Computed values

MoS2 containing 10^19.5 Nb atoms/cm³, grown at 700 °C and anion richness 0.7 (0 = anion-poor, 1 = anion-rich)
functional: VASP (PBEsol)
decimal logarithm of the hole number density per cubic centimetre: 19.04
thermodynamic supersaturation: -0.584 eV

Cs2NbOCl5 in I4mm, tetragonal
functional: r²SCAN+rVV10
ρ: 3.53 g/cm3
energy relative to competing phases: -17 meV/atom
cohesive energy of the solid: 4.18 eV/atom

Cd2MgS2Se in I-4m2
functional: DFT (PBEsol)
softest optical mode frequency at q = 0 (negative if unstable): 43.86 cm⁻¹
average κL at 300 K: 6.602 W/mK
lattice contribution to the thermal conductivity normal to the c axis at 300 K: 7.340 W/mK
directionally averaged lattice thermal conductivity at 300 K without isotope scattering: 6.764 W/mK

RhGa in P213, cubic
functional: DFT (PBEsol)
remark: without LO-TO splitting
top zone-centre optical mode: 262 cm⁻¹

K2TeSe2 in Immm
functional: r2SCAN meta-GGA
volume per atom: 31.3 Å³ per atom

K3Pt2Tl3 in P-62m
functional: r²SCAN+rVV10
ρ: 7.56 g/cm3
energy relative to competing phases: 80 meV/atom
cohesive energy of the solid: 2.89 eV/atom
electronic DOS g(EF): 0.31 per eV per atom

YBCl in P-3m1, trigonal
functional: r²SCAN+rVV10
sliding energy barrier: 1.08 meV/Å^2

AgIn in P-6m2, hexagonal
functional: DFT (PBEsol)
softest optical mode frequency at q = 0 (negative if unstable): 77.38 cm⁻¹
ρph(300 K) in the ab plane: 11.05 μΩ cm
ρph(300 K) along c: 10.88 μΩ cm
λep: 0.498
conduction-electron mean free path at 300 K: 10.93 nm

beta-BiI
functional: r²SCAN's bands fitted to HSE06's (with spin-orbit coupling)
bandgap of the input band structure (HSE06 with spin-orbit coupling, negative if the bands overlap): 0.02 eV

CsRbPdC2 in P3m1, trigonal
functional: r2SCAN meta-GGA
enthalpy of formation: -0.04 eV/atom

ordered Ba0.5Sr0.5O2 in Pmmn, orthorhombic, SL with (m, n) = (2, 2)
functional: PBE+D3
electron effective mass: 0.58 m0

rock-salt PbSe, ε_[001] = +1.2%, uniaxial
functional: DFT (PBEsol)
remark: without LO-TO splitting
top zone-centre optical mode: 52 cm⁻¹
expt.: unstrained PbSe (Fm-3m): zone-centre TO phonon = 44 cm⁻¹ (300 K)

NaNbTe2 in P63/mmc, hexagonal
functional: r2SCAN meta-GGA
enthalpy of formation: -0.76 eV/atom

PtS2, two-dimensional (2D) nanosheet, bilayer, 180° twist, S on top of S
functional: DFT (PBE)
electron affinity χ: 4.69 eV

RbTiMo2O8 in P-3m1, trigonal
functional: HSE06 hybrid DFT
calculated lowest direct bandgap: 0.87 eV

NbSiAs in P4/nmm, tetragonal, -2% equibiaxial strain in (001)
functional: DFT (PBEsol)
c-axis resistivity–mean free path product: 76.42 10⁻¹⁶ Ω m²
energy difference ΔE with respect to the unstrained lattice: 15.07 meV/atom
avg. in-plane stress (+ = tension): -7.936 GPa

CdCl2 in R-3m, rhombohedral
functional: PBE+D3(BJ)
a-axis lattice constant: 3.851 Å
c: 17.50 Å
ρ: 4.064 g/cm3
mean nearest-neighbour (NN) spacing: 2.649 Å
expt.: a = 3.854 Å (CdCl2 type), density = 4.047 g/cm³ (298 K, specific gravity)

CoPdNi in P3m1
functional: PW91
remark: doubtful: it includes the strain energy of another functional's geometry
enthalpy of formation: 0.10 eV/atom

Cs3Sb in Pm-3m
functional: r2SCAN meta-GGA
ρ: 4.27 g/cm3
energy relative to competing phases: 168 meV/atom
cohesive energy of the solid: 1.51 eV/atom
electronic DOS g(EF): 0.77 per eV per atom
expt.: Cs3Sb (phase not stated): density = 4.54 g/cm³ (X-ray density)

GaBPSb in P3m1, trigonal
functional: DFT (PBEsol)
remark: doubtful
static dielectric constant κ: 12.3

TlI3 in C2/m, monoclinic, gap: HSE06, wavelength: 589, thickness: 500
functional: r²SCAN+rVV10 with independent particles and HSE06's gap, where absorption reaches 1 per μm
remark: by direct transitions alone, 0.27 eV above the indirect gap
optical absorption edge taken at α = 1 μm⁻¹: 1.72 eV

2H-TaS2 in P63/mmc, sheet, 4 layers
functional: PBE+D3(BJ)
cleaving energy: 0.59 J m⁻²

TiPdAl in P63/mmc, hexagonal
functional: r2SCAN meta-GGA
modulus of rigidity: 48 GPa

Sc2PtAg in Fm-3m, cubic
functional: DFT (PBEsol)
volume per atom: 18.1 Å³ per atom

WMoC in P3m1, trigonal
functional: r2SCAN meta-GGA
incompressibility: 309 GPa

Hg2MoSe2 in R3m, rhombohedral
functional: HSEsol
calculated lowest direct bandgap: 0.90 eV
ρ: 9.73 g/cm3
energy relative to competing phases: 35 meV/atom

CaRe2O6 in C2/m, no spin
functional: r2SCAN meta-GGA
volume per atom: 12.6 Å³ per atom

KAlGe in P-6m2, hexagonal
functional: r2SCAN meta-GGA
enthalpy of formation: -0.23 eV/atom

AuGa2 in Fm-3m, cubic, -1.5% equibiaxial strain in (001)
functional: DFT (PBEsol)
calculated Eg: 0.00 eV
expt.: unstrained AuGa2 (CaF2 type, Fm-3m): band gap = 0 eV (a metal, no gap)

Pt2Ga3 in P-3m1, trigonal, +0.75% equibiaxial strain in (0001)
functional: PET-MAD-S 1.6 (machine-learned potential)
energy difference ΔE with respect to the unstrained lattice: 0.976 meV/atom
avg. in-plane stress (+ = tension): 1.243 GPa

Cs2CoF5 in P4/mmm, tetragonal
functional: r²SCAN+U
ρ: 4.05 g/cm3
energy relative to competing phases: -19 meV/atom

C in Fd-3m, +2% biaxial strain in the (001) plane
functional: DFT (PBEsol)
volume per atom: 5.8 Å³ per atom
expt.: unstrained C (Fd-3m): volume = 5.67 Å³/atom (313 K, diffraction)